First-principles data

According to optB86b-vdW, Pt4Zn3Ga [Pmmm] has a volume of 14 Å^3/atom.

According to r2SCAN, Sc2Pt2SnSb [P-4m2] has a volume of 22 Å^3/atom.

According to r2SCAN, K2Li2ZrTe4 [C222] has a volume of 35 Å^3/atom.

At the rigid-ion Morse (force field) level, γ-dicalcium silicate shows a volume of 14 Å^3/atom. In the lab, it shows a volume of 13.81 Å³/atom (diffraction).